DFT results

When SnGaRh₆ (Cmmm) is calculated with MACE-MPA-0 (machine-learned potential), the volume is 14.7 Å3/atom.
When Ga₂In₂PSb₃ (R3m) is calculated with PET-OMAD-S (machine-learned potential), the volume is 29.2 Å3/atom.
We ran DFT-PBEsol on HfZrPt2AlBi (I-4) and found that its volume is 20.9 Å3/atom.
We ran DFT-PBEsol on IrLa (P6₃/mmc) and found that its volume is 24.3 Å3/atom.
We ran optB88-vdW on Y3NiGa3Si2 (P-62m) and found that its volume is 18.9 Å3/atom.
We ran MEAM (force field) on MnNi (Cmmm) and found that its volume is 11.7 Å3/atom. Experimentally, MnNi (P4/mmm) has a volume of 11.89 Å³/atom (diffraction).
We ran PET-OMat-S (machine-learned potential) on InAuHf (F4̄3m) (ε_biax = +1% in the (001) plane) and found that its volume is 22.7 Å3/atom.
We ran DFT-PBEsol on TiV3 (P4/mmm) and found that its volume is 13.7 Å3/atom.
We ran r2SCAN0 on Ga₄N₃P (Pm) and found that its volume is 13.1 Å3/atom.
When CuAgPO₄ (I4̄) is calculated with r2SCAN+U, the volume is 12.9 Å3/atom. In experiments on CuAgPO4 (P21/c), the volume is 11.65 Å³/atom (293 K, diffraction).
We ran DFT (r2SCAN) on CaNiPdP2 (I-4m2) and found that its volume is 15.4 Å3/atom.
When ZnCd₃S₃Te (P3m1) (P = 2 GPa) is calculated with DFT (r2SCAN), the volume is 25.3 Å3/atom.
We ran DFT (r2SCAN) on TaZrSb (I4/mmm) and found that its volume is 21.1 Å3/atom.
When Bi₄PtPdBa₂ (Amm2) is calculated with r2SCAN+rVV10, the volume is 30.5 Å3/atom.
We ran DFT (r2SCAN) on Tl3GeF7 (P4/mbm) and found that its volume is 17.1 Å3/atom.
When AlInAs₂ (R3m) is calculated with HSE06+D3, the volume is 24.6 Å3/atom.
When SrIr2P2 (I4/mmm) is calculated with SG4, the volume is 18.1 Å3/atom.
When PtZr₃ (Pm3̄n) is calculated with DFT (r2SCAN), the volume is 20.1 Å3/atom.
We ran DFT-PBEsol on NiCoYbSi₂ (F222) and found that its volume is 14.2 Å3/atom.
When Co₄Y₂SiGe (Amm2) (1/1 superlattice) is calculated with SevenNet-0 (machine-learned potential), the volume is 15.9 Å3/atom.
We ran DFT-PBEsol on Ta₂O₅ (Cmmm) (relaxed from P2/m) and found that its volume is 13.8 Å3/atom. In the lab, Ta2O5 (Pmmm) shows a volume of 12.73 Å³/atom (diffraction).
We ran DFT (r2SCAN) on Rh₅Sc₄Ca (P4/mmm) and found that its volume is 17.1 Å3/atom.
When Cu₁₄PtMn (Amm2) is calculated with DFT (r2SCAN), the volume is 12.0 Å3/atom.
When Mg₄SrO₅ (Immm) is calculated with DFT (r2SCAN), the volume is 11.0 Å3/atom.